First-principles data

We ran hybrid DFT (HSE06) on CaThBr6 (C2/m, no. 12) and found that its calculated least direct gap is 4.94 eV, its calculated band gap with spin-orbit coupling is 4.78 eV and its calculated least direct gap with spin-orbit coupling is 4.90 eV.

When CaPt(PO4)2 (P-3, no. 147) is calculated with hybrid DFT (HSE06), the calculated least direct gap is 4.45 eV, the calculated band gap with spin-orbit coupling is 4.31 eV and the calculated least direct gap with spin-orbit coupling is 4.41 eV.

We ran r²SCAN+rVV10 on K3Mg2Br7 (Cmmm, no. 65) and found that its calculated least direct gap is 4.32 eV.

We ran hybrid DFT (HSE06) on Mg2ZnTe3 (Cc) and found that its calculated least direct gap is 2.93 eV, its calculated band gap with spin-orbit coupling is 2.64 eV and its calculated least direct gap with spin-orbit coupling is 2.64 eV.

We ran GW (G0W0@r²SCAN) on SnGeS3 (P2_1/c, no. 14) and found that its calculated least direct gap is 2.70 eV, its quasiparticle weight at valence top is 0.77, its quasiparticle weight at conduction bottom is 0.78, its calculated band gap with spin-orbit coupling is 2.54 eV and its calculated least direct gap with spin-orbit coupling is 2.69 eV. In the lab, it shows a band gap of 2.23 eV.

We ran r²SCAN+U on Rb2KPuF6 (P2_1/c, no. 14) and found that its calculated least direct gap is 2.32 eV and its calculated band gap with spin-orbit coupling is 2.00 eV.

We ran hybrid DFT (HSE06) on Rb2Ag2ThTe4 (C2/m, no. 12) and found that its calculated least direct gap is 1.19 eV, its calculated band gap with spin-orbit coupling is 1.09 eV and its calculated least direct gap with spin-orbit coupling is 1.09 eV.

When LiIn2AsS2 (I-4m2, no. 119) is calculated with hybrid DFT (HSE06), the calculated least direct gap is 1.58 eV.

When RbAc6P5Te2 (P6_3/mmc, no. 194) is calculated with hybrid DFT (HSE06), the calculated least direct gap is 1.03 eV, the density is 6.46 g/cm³ and the energy above competing phases is 27 meV/atom.

When AgBiCr4O14 (I4) is calculated with DFT (r2SCAN), the calculated least direct gap is 2.07 eV and the calculated band gap with spin-orbit coupling is 1.90 eV.

We ran hybrid DFT (HSE06) on Tl2Pm2US6 (C2/m, no. 12) (remark: 4f levels left out) and found that its calculated least direct gap is 2.52 eV.

We ran r²SCAN+U on CoTiO4 (I41md) and found that its calculated least direct gap is 0.38 eV.

We ran r²SCAN+U on PbHfV2O8 (P2_1/c, no. 14) and found that its calculated least direct gap is 2.48 eV.

We ran hybrid DFT (HSE06) on AgSeCl4 (C2/c, no. 15) and found that its calculated least direct gap is 1.24 eV.

We ran hybrid DFT (HSE06) on Na3Nd2DyTe6 (C2/m, no. 12) (remark: 4f levels left out) and found that its calculated least direct gap is 2.31 eV, its calculated band gap with spin-orbit coupling is 1.42 eV and its calculated least direct gap with spin-orbit coupling is 2.20 eV.

When Cu2ZnTiS4 (I-4, no. 82) is calculated with hybrid DFT (HSE06), the calculated least direct gap is 2.21 eV, the density is 3.97 g/cm³ and the energy above competing phases is 52 meV/atom.